DFT results

With MS2, we obtain for rocksalt potassium hydride an enthalpy of formation of -0.3 eV per atom. When it is measured, the formation enthalpy is -57.7 kJ/mol, or -0.299 eV/atom (powder, tabulated standard enthalpy of formation).

With SevenNet-l3i5 (machine-learned potential), we obtain for NbPdGa (space group I4mm) an enthalpy of formation of -0.4 eV per atom.

Calculations on CsTlGe₂F₆ (space group C2/c) with DFT-r2SCAN yield an enthalpy of formation of -2.4 eV per atom.

Calculations on Pd₅AuAs (space group P4/mmm) with DFT-r2SCAN yield an enthalpy of formation of -0.2 eV per atom.

Calculations on Au₃P₁₁ (space group Cm) with DFT-r2SCAN yield an enthalpy of formation of -0.1 eV per atom.

With DFT-r2SCAN, we obtain for Na2ScPuS4 (space group P2/m) an enthalpy of formation of -2.0 eV per atom.

With DFT-r2SCAN, we obtain for Y₂NiPt₃In₂ (space group P3m1) an enthalpy of formation of -0.9 eV per atom.

With r2SCAN+rVV10, we obtain for Y₈P₃Te₃Se (space group R-3m) an enthalpy of formation of -1.7 eV per atom.

With DFT-HSE06, we obtain for Hf₃Zr₃RuSb₂ (space group P-62m) (remark: doubtful: it includes the strain energy of another functional's geometry) an enthalpy of formation of -0.7 eV per atom.

Calculations on Sr3CuAg2As3 (space group R32) with DFT-r2SCAN yield an enthalpy of formation of -0.9 eV per atom.

With r2SCAN+U+rVV10, we obtain for CuMn₂O₆ (space group P-31m) an enthalpy of formation of -1.2 eV per atom.

Calculations on MgInNO (space group Pmc2₁) with DFT-r2SCAN yield an enthalpy of formation of -1.3 eV per atom.

Calculations on In₃GaB₂Sb₆ (space group P3m1) with WC (remark: doubtful: it includes the strain energy of another functional's geometry) yield an enthalpy of formation of 0.3 eV per atom.

With DFT-HSE06, we obtain for MgCoNi₂C (space group P4/mmm) (remark: doubtful: it includes the strain energy of another functional's geometry) an enthalpy of formation of 0.0 eV per atom.

With DFT (LDA), we obtain for Zn₆S₂TeSe₃ (space group P1) (remark: doubtful: it includes the strain energy of another functional's geometry) an enthalpy of formation of -0.7 eV per atom.

Calculations on In₂NpO₆ (space group P4₂/mnm) with DFT-r2SCAN yield an enthalpy of formation of -2.3 eV per atom.